Simulation summary

BaPd2Sn2 in P4/nmm by GGA-PBEsol -> magnetic moment 0.0 μB per atom
rutile HfO2 in P4_2/mnm by GGA-PBEsol (remark: doubtful) -> elastic stiffness c33 491.3 GPa
KN3 in R-3m by GGA-PBEsol (remark: without LO-TO splitting) -> highest-frequency Γ mode without LO–TO splitting 2205 1/cm [lab value: KN3 (I4/mcm): highest zone-centre phonon = 2002 cm⁻¹ (infrared)]
Cu3Cd4ThO12 in Im-3 by r2SCAN meta-GGA -> mass density 7.41 g/cm^3, energy above the convex hull of competing phases 307 meV per atom, crystal binding energy relative to isolated atoms 3.90 eV atom⁻¹, electronic density of states at the Fermi level N(EF) 0.39 per eV per atom
CsBH4S4 in I-4 by r2SCAN meta-GGA -> mass density 2.37 g/cm^3, energy above the convex hull of competing phases -28 meV per atom, crystal binding energy relative to isolated atoms 3.35 eV atom⁻¹
3R-TaS2 in R3m, sheet, 2 layers by PBE+D3(BJ) -> cleavage energy Ecl 0.6 J/m2
Al3VO7 in R3m by r2SCAN meta-GGA -> magnetic moment 0.0 μB per atom
Y4Ni4Si7 in Cmcm by r2SCAN meta-GGA -> energy above the convex hull of competing phases 18 meV per atom, crystal binding energy relative to isolated atoms 5.38 eV atom⁻¹, electronic density of states at the Fermi level N(EF) 0.39 per eV per atom
n = 2 Ruddlesden–Popper Sr3Ti2O7 by r2SCAN meta-GGA -> magnetic moment 0.0 μB per atom
KPt4As2 in Cmmm by r2SCAN meta-GGA -> volume per atom 20 Å3/atom
antiperovskite Ti3InC in Pm-3m by GGA-PBEsol (remark: without LO-TO splitting) -> highest-frequency Γ mode without LO–TO splitting 662 1/cm
Li5PSe4Cl2 in Amm2 by r2SCAN meta-GGA -> mass density 3.02 g/cm^3, energy above the convex hull of competing phases 12 meV per atom, crystal binding energy relative to isolated atoms 3.28 eV atom⁻¹
Cd2HgS3 in I-4m2, +2% biaxial strain in the (001) plane by DFT-LDA -> energy relative to the unstrained structure 2.654 meV per atom, average of the two in-plane principal stresses (tension taken as positive) 0.925 GPa
BaNd2S4 in I-42d by r2SCAN meta-GGA -> mass density 5.30 g/cm^3, energy above the convex hull of competing phases 52 meV per atom [lab value: BaNd2S4 (CaFe2O4 type, Pnma): density = 4.83 g/cm³ (X-ray density)]
Ba3Ag2Te4 in Cm by r2SCAN+rVV10 -> VB1–VB2 splitting at the VBM 0.08 eV, closest approach in energy of the next band to the lowest conduction band in the vicinity of the CBM 0.15 eV, minimum splitting between the top two valence bands near the VBM 0.08 eV, energy separation between the CBM and the opposite-spin conduction band edge 0.00 eV, magnitude of the exchange splitting of the valence band edge 0.00 eV
Ti(SCN)2Cl2 in P2/c by r2SCAN meta-GGA -> optical dielectric constant 4.27
Rb3Ni2F8 in Pmma by r2SCAN+U -> volume per atom 16 Å3/atom
CaGa2Br5Cl in P2_12_12_1 by r2SCAN+rVV10 -> magnetic moment 0.0 μB per atom
Ca2PtRhO6 in C2/m by r2SCAN meta-GGA -> volume per atom 11 Å3/atom
SrMgZnTe in F-43m by r2SCAN+rVV10 -> planar-surface αs 42 %, negative of the ratio of the real to the imaginary part of the permittivity at 633 nm 0.20, optical reflectance for 633 nm light 39 %, visible light transmittance of a film 10 nm thick 41 %, polarization-dependent reflectance difference (633 nm) 0 points
Th2Os in P6/mmm by r2SCAN+rVV10 -> mass density 12.61 g/cm^3, crystal binding energy relative to isolated atoms 7.21 eV atom⁻¹, electronic density of states at the Fermi level N(EF) 1.08 per eV per atom
LiMn4N4 in I4/m by r2SCAN meta-GGA -> largest local moment 2.71 μ_B, saturation magnetization 0.00 T, magnitude of the spin polarization at the Fermi level 0.0 %, energy gain of the FM state over the most stable alternative spin configuration -284 meV per magnetic atom
GdPd2Au2 in Cmmm by r2SCAN meta-GGA -> mass density 14.07 g/cm^3, crystal binding energy relative to isolated atoms 4.47 eV atom⁻¹, electronic density of states at the Fermi level N(EF) 0.15 per eV per atom
Sr2ScAlO5 in Ima2 by r2SCAN meta-GGA -> magnetic moment 0.0 μB per atom
CoGa3 in P4/mmm by GGA-PBEsol -> lowest zone-centre optic mode frequency (negative when imaginary) -63.81 1/cm
NaNCO in R3m, +2% biaxial strain in the (11-20) plane by vdW-DF -> energy relative to the unstrained structure 2.639 meV per atom, average of the two in-plane principal stresses (tension taken as positive) 1.369 GPa
anduoite (RuAs2), +1% biaxial strain in the (001) plane by GGA-PBEsol -> lowest zone-centre optic mode frequency (negative when imaginary) 126.9 1/cm, orientation-averaged phonon thermal conductivity at 300 K 30.34 W/mK, κl,avg (300 K, no isotope scattering) 32.27 W/mK [lab value: unstrained RuAs2 (Pnnm): thermal conductivity = 16 W/(m K) (polycrystal, 295 K, laser flash)]
FeOsCl8 in P2 by r2SCAN+U+rVV10 -> energy above the convex hull of competing phases 28 meV per atom
Ba3CdNb2O9 in P-3m1 by r2SCAN meta-GGA (remark: without LO-TO splitting) -> highest-frequency Γ mode without LO–TO splitting 817 1/cm
CrAt3 in R-3 by r2SCAN+rVV10 -> volume per atom 37 Å3/atom
Ca3La2N3 in I4/mmm by HSE06 hybrid DFT -> magnetic moment 0.0 μB per atom
SrGa2P2 in P6_3/mmc by HSE06 hybrid DFT -> calculated Eg^dir 1.15 eV